{"formula": "orthorhombic Ba2SiO4", "sg": "Pnma, no. 62", "xc": "an estimate of Ce³⁺'s light (PBEsol ΔSCF and a learned potential's force constants)", "estimated Stokes shift for trivalent cerium [eV]": 0.50, "est. emission FWHM per band (Ce³⁺ doublet, 300 K) [meV]": 291}
{"formula": "tetragonal Ba4Lu2ScHO7I2", "sg": "I4mm, no. 107", "xc": "an estimate of Ce³⁺'s light (PBEsol ΔSCF and a learned potential's force constants)", "estimated Stokes shift for trivalent cerium [eV]": 0.27, "est. emission FWHM per band (Ce³⁺ doublet, 300 K) [meV]": 261}